DFT results

WV2S2Se4 in Cm, monoclinic by PBEsol+DMFT → electronic heat capacity coefficient γ 13.059 mJ/(mol K²)
Ti4W2Al3C3 in C2/c, monoclinic by r²SCAN → energy above hull 12 meV/atom, cohesive energy 6.33 eV/atom, states at Fermi level 0.32 per eV per atom, unenhanced Sommerfeld coefficient 9.0 mJ/(mol K²), density 6.98 g/cm³, formation energy with spin-orbit coupling -0.635 eV/atom
Cu2HgIn2S5 in Cm by r²SCAN → energy above hull 13 meV/atom, cohesive energy 3.33 eV/atom, states at Fermi level 0.005 per eV per atom, unenhanced Sommerfeld coefficient 0.11 mJ/(mol K²), density 5.39 g/cm³, formation energy with spin-orbit coupling -0.550 eV/atom
BaAg2Bi2O6 in C2/m, monoclinic by r²SCAN → energy above hull 156 meV/atom, cohesive energy 3.77 eV/atom, states at Fermi level 0.04 per eV per atom, unenhanced Sommerfeld coefficient 1.1 mJ/(mol K²), density 6.48 g/cm³, formation energy with spin-orbit coupling -1.014 eV/atom
Sc5Pd6Ga in Immm by r²SCAN → energy above hull 36 meV/atom, cohesive energy 4.84 eV/atom, states at Fermi level 0.55 per eV per atom, unenhanced Sommerfeld coefficient 15.6 mJ/(mol K²), density 7.48 g/cm³
GaBN2 in P-4m2, tetragonal by GGA-PBEsol → mean linear thermal expansion coefficient at 300 K 3.620 10⁻⁶/K, mean Grüneisen parameter at 300 K 1.026, heat capacity at constant pressure at 300 K 56.44 J/(mol K), entropy at 298.15 K 39.916 J/(mol K)
TaTiC in Cm, monoclinic, on the lattice of TaVC by PBEsol+DMFT → electronic heat capacity coefficient γ 4.734 mJ/(mol K²)
Sr2RuZnO6 in I4/m, tetragonal by PBEsol+DMFT → electronic heat capacity coefficient γ 64.80 mJ/(mol K²)
BaTb2PdO5 in Pnma, orthorhombic, element: Ba by r²SCAN, harmonic → ratio of the lowest phonon gap's upper edge to its lower (1 if there is no gap) by r2SCAN 1, zero-point energy by r2SCAN 51.7 meV per atom, vibrational entropy at 298 K by r2SCAN 232.2 J/(mol K), mean frequency of Ba's vibrations by r2SCAN 85 cm⁻¹, mean force constant of Ba by r2SCAN 75 N/m, root-mean-square displacement of Ba along one axis at 0 K by r2SCAN 0.0418 Å
CaYNi in C2/m, monoclinic by r²SCAN → energy above hull 87 meV/atom, cohesive energy 3.78 eV/atom, states at Fermi level 0.79 per eV per atom, unenhanced Sommerfeld coefficient 5.61 mJ/(mol K²), density 3.84 g/cm³
Sc4In5Al2 in P2/m by r²SCAN → energy above hull 21 meV/atom, cohesive energy 3.69 eV/atom, states at Fermi level 0.45 per eV per atom, unenhanced Sommerfeld coefficient 11.8 mJ/(mol K²), density 5.66 g/cm³
ScCoP in P21/m by r²SCAN → energy above hull 25 meV/atom, cohesive energy 5.17 eV/atom, states at Fermi level 0.38 per eV per atom, unenhanced Sommerfeld coefficient 2.73 mJ/(mol K²), density 5.46 g/cm³
a-Ge16Sb21Se40S23 by r²SCAN+rVV10 (remark: a learned potential made the glass) → vibrational entropy at 300 K 4.73 k_B per atom, zero-point energy 29.7 meV/atom
TiRh2Al8 in Immm, orthorhombic by r²SCAN → energy above hull 36 meV/atom, cohesive energy 4.66 eV/atom, states at Fermi level 0.28 per eV per atom, unenhanced Sommerfeld coefficient 7.4 mJ/(mol K²), density 4.63 g/cm³
RhSbO4 in I41md by r²SCAN → vibrational entropy (50 K) 3.6 J/(mol K), vibrational entropy (100 K) 19.8 J/(mol K), vibrational entropy (200 K) 61.2 J/(mol K), vibrational entropy (298 K) 98.4 J/(mol K), vibrational entropy (600 K) 184.8 J/(mol K), vibrational entropy (1000 K) 256.8 J/(mol K)
L12 Pd3Sn in Pm-3m by PBEsol+DMFT → electronic heat capacity coefficient γ 1.740 mJ/(mol K²)
Ru3Pt in Pm-3m, cubic by PBEsol+DMFT → electronic heat capacity coefficient γ 12.936 mJ/(mol K²)
CrIr2Co in Pmmn, orthorhombic by PBEsol+DMFT → electronic heat capacity coefficient γ 10.196 mJ/(mol K²)
RuWO5 in Amm2, orthorhombic by PBEsol+DMFT → electronic heat capacity coefficient γ 5.803 mJ/(mol K²)
Mn3Ir in Pm-3m, cubic by PBEsol+DMFT → electronic heat capacity coefficient γ 31.456 mJ/(mol K²)
La3Sb2S in Fddd, orthorhombic by r²SCAN+rVV10 → energy above hull 32 meV/atom, cohesive energy 5.36 eV/atom, states at Fermi level 0.34 per eV per atom, unenhanced Sommerfeld coefficient 4.80 mJ/(mol K²), density 6.08 g/cm³, formation energy with spin-orbit coupling -1.806 eV/atom
Sc6WO12 in R-3 by r²SCAN → vibrational entropy (50 K) 13 J/(mol K), vibrational entropy (100 K) 63 J/(mol K), vibrational entropy (200 K) 200 J/(mol K), vibrational entropy (298 K) 325 J/(mol K), vibrational entropy (600 K) 606 J/(mol K), vibrational entropy (1000 K) 836 J/(mol K) [measured: standard entropy 351 J/(mol K)]
HfNbSn in I4/mmm, tetragonal by r²SCAN → energy above hull 0.0 meV/atom, cohesive energy 5.70 eV/atom, states at Fermi level 0.42 per eV per atom, unenhanced Sommerfeld coefficient 2.94 mJ/(mol K²), density 10.34 g/cm³, formation energy with spin-orbit coupling -0.354 eV/atom
marcasite-type ruthenium diantimonide (RuSb2) in Pnnm, orthorhombic by r²SCAN → volume at 300 K 21.66 Å³/atom, density at 300 K 8.81 g/cm³, static bulk modulus 124 GPa, bulk modulus at 0 K 122 GPa, bulk modulus at 300 K 120 GPa, heat capacity at constant pressure at 300 K 71.7 J/(mol K) [measured: volume 21.05 Å³/atom (diffraction), density 9.063 g/cm³ (loellingite, 298 K)]
Cs4PaO2(CO3)3 in C2/c by r²SCAN → vibrational entropy (50 K) 104 J/(mol K), vibrational entropy (100 K) 238 J/(mol K), vibrational entropy (200 K) 424 J/(mol K), vibrational entropy (298 K) 553 J/(mol K), vibrational entropy (600 K) 817 J/(mol K), vibrational entropy (1000 K) 1037 J/(mol K)
Y2NiRh3As4 in P-4m2 by r²SCAN → energy above hull 122 meV/atom, cohesive energy 4.96 eV/atom, states at Fermi level 0.58 per eV per atom, unenhanced Sommerfeld coefficient 13.7 mJ/(mol K²), density 8.07 g/cm³
LiTaO3 in P-1 by r²SCAN → vibrational entropy (50 K) 7.5 J/(mol K), vibrational entropy (100 K) 22.5 J/(mol K), vibrational entropy (200 K) 58.5 J/(mol K), vibrational entropy (298 K) 91.0 J/(mol K), vibrational entropy (600 K) 164.5 J/(mol K), vibrational entropy (1000 K) 225.0 J/(mol K) [measured: LiTaO3 (hexagonal, R3c): standard entropy 90 J/(mol K) (298 K)]
La4ScZn in P4/mmm by r²SCAN → energy above hull 55 meV/atom, cohesive energy 3.62 eV/atom, states at Fermi level 1.03 per eV per atom, unenhanced Sommerfeld coefficient 14.52 mJ/(mol K²), density 5.75 g/cm³
Y4Ir7Ge6 in Im-3m, cubic by r²SCAN → energy above hull 0.0 meV/atom, cohesive energy 6.21 eV/atom, states at Fermi level 0.30 per eV per atom, unenhanced Sommerfeld coefficient 12.2 mJ/(mol K²), density 12.15 g/cm³, formation energy with spin-orbit coupling -0.924 eV/atom
ZnCr2Se2S2 in F-43m, cubic by r²SCAN → vibrational entropy (50 K) 14.0 J/(mol K), vibrational entropy (100 K) 54.6 J/(mol K), vibrational entropy (200 K) 135.8 J/(mol K), vibrational entropy (298 K) 196.0 J/(mol K), vibrational entropy (600 K) 311.5 J/(mol K), vibrational entropy (1000 K) 399.7 J/(mol K)
Nb2Cr in I4/mmm by r²SCAN → energy above hull 141 meV/atom, cohesive energy 5.31 eV/atom, states at Fermi level 0.94 per eV per atom, unenhanced Sommerfeld coefficient 6.66 mJ/(mol K²), density 8.28 g/cm³
LaMnCuP2 in I-4m2 by r²SCAN → energy above hull 0.0 meV/atom, cohesive energy 4.53 eV/atom, states at Fermi level 0.21 per eV per atom, unenhanced Sommerfeld coefficient 2.45 mJ/(mol K²), density 5.91 g/cm³